{"formula": "Cu2 Ge1 S2 Te1", "sg": "Imm2", "case": "As_S, 1 in 10", "xc": "r²SCAN", "a [angstrom]": 3.928, "lattice parameter b [angstrom]": 11.53, "cell length c [angstrom]": 5.570, "mean dopant-site bond length (CN = 4) [angstrom]": 2.359, "lattice volume change on a per-atom basis [%]": 0.789}
{"formula": "In1 Ir1 S3 Te1", "sg": "P3m1", "xc": "r2SCAN+rVV10", "volume per atom [A^3/atom]": 22.8}
{"formula": "Ba3RhIn", "sg": "C2/m", "xc": "r²SCAN", "Re εr at 633 nm wavelength": 0.96, "optical dielectric constant (imaginary part, 633 nm)": 14}
{"formula": "Ru1 Se2 Y4", "sg": "Cmcm", "xc": "r2SCAN+rVV10", "L*": 69, "CIELAB a*": 1, "CIELAB yellow-blue coordinate b*": 5, "colour coordinate C* (CIELAB)": 5}
{"formula": "Rb2SmYSe4", "sg": "P2/m", "xc": "r2SCAN+rVV10", "volume per atom [A^3/atom]": 30.7}
{"formula": "Ga1 Mg1 N1", "sg": "P4/nmm", "xc": "r²SCAN", "principal EFG component Vzz at the Mg site [×10²¹ V/m²]": 1.59, "Mg quadrupolar asymmetry parameter ηQ": 0.00, "Mg quadrupolar coupling magnitude [MHz]": 7.67, "highest Mg NQR frequency [MHz]": 2.30, "principal EFG component Vzz at the Ga site [×10²¹ V/m²]": -15.5, "Ga quadrupolar asymmetry parameter ηQ": 0.00}
{"formula": "Mo5 Ti1", "sg": "Cmmm", "xc": "r²SCAN", "electron occupation of the 3d subshell per titanium atom": 2.8, "barycentre of the filled part of the Ti 3d band referenced to the Fermi energy [eV]": -1.60, "electron occupation of the 4d subshell per molybdenum atom": 5.2, "barycentre of the filled part of the Mo 4d band referenced to the Fermi energy [eV]": -2.51}
{"formula": "C₈H₁₂Cl₂N₂O₂", "sg": "P1̄", "xc": "HSE06", "computed smallest valence-to-conduction band separation at the same k-point [eV]": 5.11, "computed electronic band gap Eg with SOC included [eV]": 5.11}
{"formula": "wurtzite ZnO", "sg": "P63mc", "experimental value": "C11 = 209.7 GPa (single crystal), C33 = 210.9 GPa (single crystal)", "xc": "WC", "c11 [GPa]": 222.0, "c33 [GPa]": 214.8}
{"formula": "Co1 Nb1 O6 Ra2", "sg": "I4/mmm", "xc": "r2SCAN+U", "volume per atom [A^3/atom]": 14.0}
{"formula": "Ag1 Co1 Zr4", "sg": "P4/mmm", "xc": "r²SCAN", "orbital-resolved DOS at EF for Zr 4d (eV⁻¹ per Zr atom)": 0.48, "orbital-resolved DOS at EF for Co 3d (eV⁻¹ per Co atom)": 0.27, "orbital-resolved DOS at EF for Ag 4d (eV⁻¹ per Ag atom)": 0.029}
{"formula": "Cr1 S4 V1", "sg": "C2", "xc": "r2SCAN+rVV10", "volume per atom [A^3/atom]": 18.5}
{"formula": "B2 Ir1 V2", "sg": "Pnnm", "xc": "r²SCAN", "orbital-resolved DOS at EF for V 3d (eV⁻¹ per V atom)": 0.77, "orbital-resolved DOS at EF for Ir 5d (eV⁻¹ per Ir atom)": 0.68, "orbital-resolved DOS at EF for B 2p (eV⁻¹ per B atom)": 0.077}
{"formula": "KVCl6", "sg": "F-43m", "case": "W substituting for V, 1 in 4", "xc": "LDA", "remark": "doubtful", "substitution energy [eV]": 0.37}
{"formula": "Hg1 Te3 Zn2", "sg": "P3m1", "case": "+2.4% shear strain between [1-100] and [11-20]", "xc": "DD-PBE0", "computed direct band gap [eV]": 0.710}
{"formula": "Al1 Hf1 Pt1", "sg": "P6̄2m", "xc": "PBEsol+SOC", "electron-phonon coupling parameter λep": 0.65, "partial λ of the lowest three phonon branches relative to λ_tot [%]": 57, "superconducting Tc [K]": 1.9, "superconducting critical temperature Tc (anisotropic calculation) [K]": 2.2, "superconducting transition temperature from the McMillan formula [K]": 2.1, "Tc^AD [K]": 2.2}
{"formula": "Sb1 Sc1 Te3", "sg": "R3m", "xc": "r²SCAN", "density [g/cm3]": 5.67, "energy relative to competing phases [meV per atom]": 16, "energy of cohesion [eV per atom]": 3.45}
{"formula": "Al2 Sr2 Zn1", "sg": "Immm", "xc": "r²SCAN", "mean Sr Bader volume [Å3]": 22.3, "mean Zn Bader volume [Å3]": 31.7, "mean Al Bader volume [Å3]": 29.4}
{"formula": "rhombohedral SbI₃", "xc": "r2SCAN+rVV10 and r2SCAN", "hole Fröhlich parameter αh": 4.62, "binding energy of the hole polaron [meV]": 89, "mean LO phonon frequency ωLO [meV]": 18}
{"formula": "Sr4Mg4SnSb3", "sg": "Pm", "xc": "HLE17", "mean density of states in a window of roughly ±0.4 eV centred on EF [states/eV per atom]": 0.449}
{"formula": "As4 S4", "sg": "C2/c", "experimental value": "highest zone-centre phonon = 383 cm⁻¹ (Raman)", "xc": "r2SCAN+rVV10", "remark": "without LO-TO splitting", "highest optical phonon frequency at Γ [cm-1]": 381}
{"formula": "YPd2Ga2", "sg": "I4/mmm", "xc": "r²SCAN", "Re εr at 633 nm wavelength": -11, "optical dielectric constant (imaginary part, 633 nm)": 9.1}
{"formula": "Hf1 Mo1 Sn1", "sg": "I4mm", "xc": "optB88-vdW", "computed energy band gap [eV]": 0.00}
{"formula": "SiSe₂(110) [Ibam] on Cu₃TaSe₄(100) [P4̄3m]", "xc": "r2SCAN+rVV10 with HSE06 band edges", "valence-band offset (SiSe₂ minus Cu₃TaSe₄) [eV]": -1.33, "conduction-band offset (SiSe₂ minus Cu₃TaSe₄) [eV]": -1.07}